First-principles data

compound & symmetry & experimental value & functional & volume per atom [A^3/atom] \\
\hline
Cd4As2I3 & Pa-3 & volume = 30.46 Å³/atom (diffraction) & PBE0 & 31.7 \\